Calculated properties

formula	space group	case	experimental value	method	result
CsErCdTe₃	Cmcm, no. 63	-	-	r2SCAN+rVV10	elastic constant (C44) 9.4 GPa; elastic constant (C55) 18.6 GPa; elastic constant (C66) 14.8 GPa
KZnBe₃F₉	P-6c2, no. 188	-	-	r2SCAN	r2SCAN gap without the coupling 7.02 eV
Ag2PbRhF8	P2/m	-	-	HSE06	sizes of the largest moments within atomic spheres (Ag) 0.23 μB; sizes of the largest moments within atomic spheres (Rh) 0.20 μB
Y₃ScS₆	P2₁/m, no. 11	at 300 K	-	r2SCAN	frequency below which heat is carried in 100 nm grains (50%) 71 cm-1; frequency below which heat is carried in 100 nm grains (90%) 161 cm-1
CoP₄O₁₂	P-1, no. 2	-	-	r2SCAN+U	Curie temperature 41 K; mean field temperature 64 K; Curie Weiss temperature -81 K; magnon bandwidth 13 meV
LiBa2OsO6	Fm-3m	-	-	r2SCAN	states at the Fermi level 0.37 per eV per atom
C26H26S2	P-1	-	volume = 9.44 Å³/atom (120 K, diffraction)	r2SCAN+D3(BJ)	volume 9.1 Å³/atom
olivine-type Na₂ZnCl₄	-	-	-	r2SCAN	bulk over shear modulus 2.24; longitudinal sound speed 3.59 km/s; transverse sound speed 1.90 km/s; mean sound speed 2.12 km/s; Debye temperature 216 K; minimum lattice thermal conductivity 0.48 W/(m K)